DFT-r2SCAN run on rhombohedral BTO (space group R3m), under 5 GPa finished: incompressibility = 152 GPa; vs measured: BaTiO3 (rhombohedral perovskite, R3m): bulk modulus = 124 GPa (175 K, high-pressure neutron powder diffraction)